At the r²SCAN level, orthorhombic Ba<sub>2</sub>AlGe<sub>2</sub> (space group Ibam) shows a 450 nm reflectance of 36 %, a 550 nm reflectance of 37 %, a 633 nm reflectance of 39 % and a 650 nm reflectance of 40 %.

At the HSE level, CoWO3F2 (space group No. 63) shows a maximum absolute site-projected moment within Co spheres of 2.60 Bohr magnetons.

At the GGA-PBEsol level, a (100)-cut slab of Pd<sub>7</sub>Ni<sub>5</sub> (about 11 Å thick, with Au for the outermost Ni) shows a density of electronic states g(E) within roughly 0.2 eV on either side of the Fermi level of 1.507 states/eV per atom, a near-E<sub>F</sub> spin polarization of -66.80 % and a largest local magnetic moment (spin contribution) of 0.863 Bohr magnetons.

According to r²SCAN and r²SCAN+rVV10, HgBeTe2 (space group Pna21) (remark: signs depend on the cell's orientation) has an electrooptic constant r<sub>33</sub> of 8.03 pm/V, an electrooptic constant r<sub>23</sub> of -5.09 pm/V, an electrooptic constant r<sub>51</sub> of -3.43 pm/V, an electrooptic constant r<sub>42</sub> of -3.37 pm/V and an electrooptic constant r<sub>13</sub> of -2.88 pm/V.

At the r²SCAN level, monoclinic Na<sub>3</sub>LiPb<sub>2</sub>O<sub>6</sub> (space group C2/m) shows a Na-projected ⟨ω<sub>ph</sub>⟩ of 203 cm^-1, a Li-projected ⟨ω<sub>ph</sub>⟩ of 258 cm^-1, a Pb-projected ⟨ω<sub>ph</sub>⟩ of 137 cm^-1 and an O-projected ⟨ω<sub>ph</sub>⟩ of 367 cm^-1.

At the r²SCAN level, rhombohedral Ni<sub>3</sub>InSnSe<sub>2</sub> (space group R-3m) shows a 3d-projected local density of states at the Fermi level per eV per nickel atom of 0.62, a 5s-projected local density of states at the Fermi level per eV per indium atom of 0.25, a 5p-projected local density of states at the Fermi level per eV per indium atom of 0.19, a 5s-projected local density of states at the Fermi level per eV per tin atom of 0.089, a 5p-projected local density of states at the Fermi level per eV per tin atom of 0.28 and a 4p-projected local density of states at the Fermi level per eV per selenium atom of 0.29.

At the r²SCAN+rVV10 level, monoclinic Bi<sub>5</sub>O<sub>7</sub>F (space group C2/m) shows a convex hull distance ΔE<sub>hull</sub> of 72 meV per atom, an E<sub>coh</sub> per atom of 4.01 eV per atom, a ρ<sub>calc</sub> of 8.78 g/cm³ and a formation energy per atom including spin-orbit coupling of -1.261 eV per atom.

At the r²SCAN+rVV10 with HSE06 band edges level, Li<sub>3</sub>N(10-10) (P6/mmm) grown on AlSb(110) (F-43m) shows a valence-band offset (Li<sub>3</sub>N minus AlSb) of 0.46 eV and a conduction-band offset (Li<sub>3</sub>N minus AlSb) of 0.92 eV.

According to SevenNet-l3i5 (machine-learned potential), monoclinic In<sub>4</sub>Al<sub>2</sub>AsPSb<sub>4</sub> (space group C2) (at 2 GPa) has a lowest optical phonon frequency at Γ (imaginary shown as negative) of 33.31 cm^-1.

At the r²SCAN+rVV10 level, BiSc3S6 (space group Pnma) shows a ρ<sub>calc</sub> of 4.06 g/cm³ and an E<sub>coh</sub> per atom of 5.10 eV per atom.

At the r²SCANh level, Mn3Al2Si3O12 (space group Ia-3d) shows a polycrystalline shear modulus G of 97.1 GPa, an orientation-averaged Young's modulus of 248 GPa, an aggregate Poisson's ratio of 0.275, a second-order elastic constant C<sub>11</sub> of 317 GPa, a second-order elastic constant C<sub>12</sub> of 117 GPa and a second-order elastic constant C<sub>13</sub> of 117 GPa. Experimentally, Mn3Al2Si3O12 (Ia-3d) has a shear modulus of 93.35 GPa (garnet, 298 K, Hill average from single-crystal constants, resonance), a Poisson's ratio of 0.274 (garnet, single crystal, 298 K, Hill average of single-crystal constants, resonance), a C11 of 310 GPa (295 K, Brillouin scattering) and a C12 of 114 GPa (295 K, Brillouin scattering).

At the r²SCAN level, tetragonal HfScIr<sub>2</sub> (space group P4/mmm) shows a ρ<sub>calc</sub> of 14.72 g/cm³ and a ⟨d<sub>NN</sub>⟩ of 2.805 Å.

According to r²SCAN+rVV10, monoclinic Tl<sub>2</sub>PoBr<sub>6</sub> (space group P2<sub>1</sub>/c) has a formation energy from the elements of -0.77 eV per atom.

At the r²SCAN level, YMgInS4 (space group Imma) shows an average Y Bader charge of 2.05 e, an average Mg Bader charge of 1.71 e, an average In Bader charge of 1.41 e and an average S Bader charge of -1.29 e.

At the HSE level, trigonal Ca<sub>6</sub>N<sub>3</sub>HI<sub>2</sub> (space group P-3m1) shows a theoretical band gap of 3.12 eV.

At the r²SCAN+rVV10 level, C14H22Cl4N4 (space group P-1) shows an elastic modulus c<sub>11</sub> of 31.5 GPa, an elastic modulus c<sub>12</sub> of 16.8 GPa, an elastic modulus c<sub>13</sub> of 15.8 GPa, an elastic modulus c<sub>22</sub> of 29.7 GPa, an elastic modulus c<sub>23</sub> of 12.9 GPa and an elastic modulus c<sub>33</sub> of 16.8 GPa.

At the HSE level, Ba4Ti3O10 (space group Fmm2) shows a high-frequency dielectric constant of 4.61, a refractive index of 2.15, a birefringence of 0.053, a reflectance in the transparent region below the gap of 0.133 and an electronic part of the polarisability (α<sub>el</sub>) of 31.0 Å³ per formula unit.

According to r²SCAN+U+rVV10, NiFe2Cl6 (space group I-42d) has a ρ<sub>calc</sub> of 3.35 g/cm³ and an E<sub>compound</sub> − E<sub>competing</sub> phases of 4 meV per atom.

At the r²SCAN+rVV10 with HSE06 band edges level, Pt(111) in contact with spinel-type MgAl<sub>2</sub>O<sub>4</sub>(001) shows a Schottky barrier Φ<sub>n</sub> of 4.13 eV.

According to r²SCAN, skutterudite Co<sub>2</sub>Ge<sub>3</sub>Te<sub>3</sub> has an elastic modulus c<sub>11</sub> of 181 GPa, an elastic modulus c<sub>12</sub> of 42.6 GPa, an elastic modulus c<sub>13</sub> of 51.7 GPa, an elastic modulus c<sub>33</sub> of 172 GPa, an elastic modulus c<sub>44</sub> of 75.6 GPa and an elastic modulus c<sub>14</sub> of 10.5 GPa.

According to r²SCAN+rVV10, a random alloy of Sb2S1.5Se1.5 (space group Pnma) has a mixing enthalpy ΔH<sub>mix</sub> of 5.7 meV per atom, a regular solution parameter Ω of 0.038 eV per shared site, a ρ<sub>calc</sub> of 5.16 g/cm³ and a V/V<sub>Vegard</sub> − 1 of 0.6 %.

According to r²SCAN+U shifted to the HSE06 gap, CrHfTaO6 (space group P42nm) has a photon energy at which the direct absorption coefficient reaches 1 μm⁻¹ of 4.51 eV, a theoretical absorption threshold measured from the band-gap energy of 0.41 eV, a photon energy at which the direct absorption coefficient reaches 10 μm⁻¹ of 5.30 eV, an α<sub>dir</sub>(589 nm) of 0.00 per μm and an ideal solar cell efficiency η (thickness L = 0.5 μm, direct absorption) of 0.0 %.

At the r²SCAN level, the tetragonal Li<sub>2</sub>ZnSnTe<sub>4</sub>(213) surface (space group I-42m) shows an E<sub>surf</sub> of 0.38 J/m^2.

According to r²SCAN+rVV10, amorphous Si-Al-Ca-O (cation ratio Si:Al:Ca = 73:22:5) (remark: a learned potential made the glass) has a clamped-ion relative permittivity of 2.29 and a static dielectric constant κ of 5.00.

At the r²SCAN+rVV10 level, triclinic Sb<sub>6</sub>SeS<sub>5</sub> (space group P1) shows a density of electronic states g(E) within roughly 0.4 eV on either side of the Fermi level of 0.099 states/eV per atom.

According to r²SCAN+rVV10, trigonal Ga<sub>8</sub>Ge<sub>2</sub>As<sub>8</sub>H<sub>9</sub>Cl<sub>8</sub>F (space group P3m1) has a ρ<sub>calc</sub> of 3.55 g/cm³, an E<sub>compound</sub> − E<sub>competing</sub> phases of 49 meV per atom and an E<sub>coh</sub> per atom of 3.06 eV per atom.

According to r²SCAN, monoclinic La<sub>2</sub>Pd<sub>3</sub>Ge<sub>2</sub> (space group C2/m) has a product of resistivity and electron mean free path along the least favourable axis of 43.8 ×10⁻¹⁶ Ω m².

At the r²SCAN level, trigonal LaPdAuSn (space group P-3m1) shows a wavelength of the reflectance dip of 680 nm and a R<sub>min</sub> at the reflectivity dip of 38 %.

At the HSE level, S on O's site in orthorhombic-I ZrO2 (space group Pbca) (site 8c at 0.13 0.71 0.37) (remark: further charges may be stable) shows a (4+/2+) thermodynamic transition level above the valence band edge of 1.74 eV, a (4+/2+) thermodynamic transition level below the conduction band edge of 3.63 eV, a (2+/0) thermodynamic transition level above the valence band edge of 1.98 eV and a (2+/0) thermodynamic transition level below the conduction band edge of 3.39 eV.

According to GGA-PBEsol, cubic SrPdCu<sub>4</sub> (space group F-43m) has a bulk modulus B of 106 GPa.

At the r²SCAN level, tetragonal Nb<sub>5</sub>Ru (space group P4/mmm) (remark: metallic, and in good metals electrons carry most of the heat) shows an electronic thermal conductivity from the Wiedemann–Franz law at 300 K of 55 W/m-K, a Pugh's ratio B/G of 3.73, a longitudinal acoustic velocity of 5.46 km/s, a shear sound velocity of 2.43 km/s, a mean sound velocity v<sub>m</sub> of 2.74 km/s, a Debye temperature of 316 K and a minimum lattice thermal conductivity of 0.86 W/m-K.

According to r²SCAN+rVV10, cubic Cu<sub>3</sub>AuI<sub>4</sub> (space group P-43m) has a formation energy from the elements of -0.08 eV per atom.